We ran HSE06 hybrid DFT on Pb2HgNpO8 (Cmmm) and found that its calculated direct band gap is 1.94 eV. We ran r2SCAN meta-GGA on Mn3BaS4 (Cmc2_1) and found that its calculated direct band gap is 2.05 eV. When KAuS2O8 (P-1) is calculated with HSE06 hybrid DFT, the calculated direct band gap is 3.60 eV, the calculated band-gap energy (incl. SOC) is 3.50 eV and the calculated min. direct gap (incl. SOC) is 3.67 eV. We ran HSE06 hybrid DFT on Cu2Se (P-1) and found that its calculated direct band gap is 0.82 eV. Experiment gives Cu2Se (fluorite, Fm-3m) a band gap of 1.2 eV (300 K, direct, uncertain). We ran HSE06 hybrid DFT on InZnAsSe (R3m) and found that its calculated direct band gap is 1.02 eV and its calculated band-gap energy (incl. SOC) is 0.89 eV. When NbKS2 (P6_3/mmc) is calculated with r2SCAN meta-GGA, the calculated direct band gap is 1.30 eV. When As8Se9 (R-3m) is calculated with HSE06 hybrid DFT, the calculated direct band gap is 0.12 eV and the calculated band-gap energy (incl. SOC) is 0.00 eV. When CeB4O6(OH)2Cl (Cc) is calculated with HSE06 hybrid DFT, the calculated direct band gap is 4.78 eV. When MoAgSbO6 (P-31c) is calculated with HSE06 hybrid DFT, the calculated direct band gap is 1.64 eV, the calculated band-gap energy (incl. SOC) is 1.32 eV and the calculated min. direct gap (incl. SOC) is 1.59 eV. When PuInK2Cl6 (P2_1/c) is calculated with HSE06 hybrid DFT, the calculated direct band gap is 3.19 eV. When AlIn2As3 (Cmc2_1) is calculated with r²SCAN+rVV10, the calculated direct band gap is 0.87 eV. We ran HSE06 hybrid DFT on AlMgSiBAs4 (I-4) and found that its calculated direct band gap is 1.45 eV. We ran HSE06 hybrid DFT on iron orthotantalate (Cmmm) and found that its calculated direct band gap is 3.36 eV and its calculated band-gap energy (incl. SOC) is 3.30 eV. When USr2Na2Se6 (C2/m) is calculated with r²SCAN+rVV10, the calculated direct band gap is 0.83 eV and the calculated band-gap energy (incl. SOC) is 0.69 eV. We ran HSE06 hybrid DFT on AlCuCsF6 (Pnma) and found that its calculated direct band gap is 4.58 eV. We ran r²SCAN+U on BaCo4Sb2O12 (I4/m) and found that its calculated direct band gap is 2.38 eV, its calculated band-gap energy (incl. SOC) is 2.35 eV and its calculated min. direct gap (incl. SOC) is 2.38 eV. We ran B3LYP on Bi4GeTe7 (P-3m1) (cell and ions relaxed in r2SCAN+rVV10) (remark: it relaxed far from the starting structure) and found that its calculated direct band gap is 1.31 eV. When it is measured, the band gap is 0.17 eV (layered, alternating Bi2Te3 quintuple and GeBi2Te4 septuple layers, PbBi4Te7 type, single crystal, 23 K, ARPES). When Eu2Cs3Cl9 (P-3m1) is calculated with HSE06 hybrid DFT, the calculated direct band gap is 2.25 eV. When LaCuTe2 (P-421m) is calculated with HSE06 hybrid DFT, the calculated direct band gap is 1.76 eV, the calculated band-gap energy (incl. SOC) is 1.57 eV and the calculated min. direct gap (incl. SOC) is 1.57 eV. We ran HSE06 hybrid DFT on BaB5C2N2H3 (Cm) and found that its calculated direct band gap is 3.14 eV, its calculated band-gap energy (incl. SOC) is 2.85 eV, its density is 3.10 g/cc and its formation energy ΔEcp relative to the most competing phases is 35 meV per atom. When RbLiUBr5 (C2/c) is calculated with HSE06 hybrid DFT, the calculated direct band gap is 3.04 eV. We ran HSE06 hybrid DFT on AuFrPo2 (P4/mbm) and found that its calculated direct band gap is 1.39 eV, its calculated band-gap energy (incl. SOC) is 0.18 eV and its calculated min. direct gap (incl. SOC) is 0.93 eV. We ran HSE06 hybrid DFT on CoCu2LaBa2O7 (Pmmm) and found that its calculated direct band gap is 1.73 eV. When UHIBr (R3m) is calculated with HSE06 hybrid DFT, the calculated direct band gap is 2.18 eV. We ran HSE06 hybrid DFT on BiSbCl (C2/m) and found that its calculated direct band gap is 1.07 eV, its calculated band-gap energy (incl. SOC) is 0.53 eV and its calculated min. direct gap (incl. SOC) is 0.58 eV. When MnTl2LiCl5 (Cmc2_1) is calculated with HSE06 hybrid DFT, the calculated direct band gap is 3.99 eV and the calculated band-gap energy (incl. SOC) is 3.38 eV. When K3Zr(SO4)F5·H2O (P2_1/c) is calculated with HSE06 hybrid DFT, the calculated direct band gap is 7.30 eV and the calculated band-gap energy (incl. SOC) is 7.29 eV. When C2H8N10O2 (P2_1/c) is calculated with HSE06 hybrid DFT, the calculated direct band gap is 4.58 eV and the calculated band-gap energy (incl. SOC) is 4.29 eV. When C24H22Cu2I2N4 (P-1) is calculated with HSE06 hybrid DFT, the calculated direct band gap is 3.37 eV, the calculated band-gap energy (incl. SOC) is 3.27 eV and the calculated min. direct gap (incl. SOC) is 3.34 eV. When mercury monobromide (I4/mmm) is calculated with HSE06 hybrid DFT, the calculated direct band gap is 3.42 eV, the calculated band-gap energy (incl. SOC) is 2.73 eV and the calculated min. direct gap (incl. SOC) is 3.41 eV. We ran r²SCANh on olivine cadmium orthogermanate (at the r2SCAN geometry) and found that its calculated direct band gap is 2.58 eV. When K2GaTiCl6 (P-1) is calculated with HSE06 hybrid DFT, the calculated direct band gap is 2.81 eV.